[PBEsol] Nb2Si (space group P-3m1): atomic volume = 17.2 Å³/atom
[PBEsol] rhombohedral LiScS2 (space group R-3m), 4 GPa: atomic volume = 16.3 Å³/atom
[r2SCAN] hexagonal Ba6AsN3 (space group P63/m): atomic volume = 33.3 Å³/atom
[r2SCAN+rVV10] trigonal Hf2Ge2Te5Se (space group P3m1): atomic volume = 29.1 Å³/atom
[MACE-MPA-0 (machine-learned potential)] orthorhombic In4PSb3 (space group Amm2): atomic volume = 33.6 Å³/atom
[PET-OMat-S (machine-learned potential)] zinc-blende BAs: atomic volume = 14.0 Å³/atom [measured: volume 13.63 Å³/atom (diffraction)]
[HSE06] monoclinic LaYO2(C2O4) (space group Cm): atomic volume = 12.8 Å³/atom
[PBEsol] trigonal Zr4As3Te2 (space group P-3m1): atomic volume = 22.6 Å³/atom
[PBEsol] anti-CdI2-type Ta2C, 9 GPa: atomic volume = 13.2 Å³/atom [measured: Ta2C (P-3m1) at ambient pressure: volume 13.77 Å³/atom (293 K, diffraction)]
[PET-MAD-S 1.6 (machine-learned potential)] D022 InPd3: atomic volume = 16.0 Å³/atom
[MACE-MPA-0 (machine-learned potential)] cubic ZrPtGe (space group F-43m), -1% (111) biaxial strain: atomic volume = 19.6 Å³/atom [measured: unstrained ZrPtGe (Pnma): volume 16.91 Å³/atom (295 K, diffraction)]
[r2SCAN] rhombohedral Ba2Be2HfO6 (space group R-3m): atomic volume = 13.3 Å³/atom
[LDA] bcc K: atomic volume = 58.4 Å³/atom [measured: volume 72.23 Å³/atom (78 K, diffraction)]
[r2SCAN] tetragonal Rb2CuFe(CN)6 (space group I4/mmm): atomic volume = 17.1 Å³/atom [measured: Rb2CuFe(CN)6 (Fm-3m): volume 15.53 Å³/atom (diffraction)]
[CHGNet 0.3.0 (machine-learned potential)] B1 ZrN, -1% (001) biaxial strain: atomic volume = 12.2 Å³/atom [measured: unstrained ZrN (Fm-3m): volume 11.99 Å³/atom (diffraction)]
[r2SCAN] tetragonal Rb3Nb2O6 (space group I4/mmm): atomic volume = 17.1 Å³/atom